Simulation summary

## orthorhombic SrMgGaAl₂ [No. 44]
r2SCAN results
ε1 at 633 nm: 2.1
ε2 at 633 nm: 29

## orthorhombic TaWB₂ [No. 38]
Meep, on r2SCAN results
contrast of the reticle's dense line/space pattern: 95.3 %
mask-induced best-focus difference between two pitches: 5.1 nm

## Zr2Si on Si(001), with segregated Y
r2SCAN with HSE06 band edges results
remark: this method failed its lab check
Ec − EF at the interface: 0.36 eV
EF − Ev at the interface: 0.76 eV

## GdYAg2Se4 [Cmm2]
r2SCAN results
hole effective mass along the c axis: 0.58 m₀
hole effective mass along a: 0.60 m₀
hole effective mass along the b axis: 0.63 m₀

## monoclinic Ca₂Sb₂O₂Se₃ [No. 12]
r2SCAN + spin-orbit coupling results
remark: The undoped crystal's own electrons and holes change the coefficient by 10 μV/K or more up to 10¹⁸ per cm³ at 600 K and up to 10¹⁹ at 900 K, and the second set's often at heavier doping and lower temperature too. Those values hang on the gap, and on giving electrons and holes the same relaxation time. r2SCAN usually makes a gap too narrow. HSE06 gives these bands a gap of 0.63 eV
intrinsic S at 300 K: 48 uV/K
intrinsic S at 600 K: 1 uV/K
intrinsic S at 900 K: -11 uV/K

## tetragonal Cu₄ZrTe₄ [No. 121]
r2SCAN+SOC results
volume per atom: 24.8 Å3/atom

## tetragonal Ta₂Pb [No. 139], -3.6% (110) biaxial strain
LDA results
lowest ω_opt(Γ) (< 0 if imaginary): 114.9 cm^-1

## β-Si₃N₄ [No. 176], Sn_Si center
HSE06 results
remark: shallow levels aren't counted
highest stable charge state q_max: 0 e
lowest stable net charge: -2 e

## tetragonal BaLaRu₂Ge₂ [No. 99]
r2SCAN results
remark: metallic, and in good metals electrons carry most of the heat
carrier thermal conductivity at 300 K according to the Wiedemann–Franz law: 8.8 W/m·K
Pugh ratio (K/G): 1.51
longitudinal speed of sound: 3.39 km s⁻¹
vt: 2.01 km s⁻¹
Debye-averaged speed of sound: 2.22 km s⁻¹
Debye temperature: 227 K
κL,min: 0.48 W/m·K

## orthorhombic Y₃InS₆ [No. 58]
r2SCAN results
elastic tensor component C44: 41.3 GPa
elastic tensor component C55: 40.0 GPa
elastic tensor component C66: 39.0 GPa

## BeTe [F-43m], F on Te's site, in the growth that favours it most
r2SCAN with HSE06 band edges results
defect formation energy at mid-gap: 2.92 eV

## MoCo3 [Pm-3m]
SevenNet-l3i5 (machine-learned potential) results
volume per atom: 11.6 Å3/atom
measured: MoCo3 (P63/mmc): volume 11.69 Å³/atom (diffraction)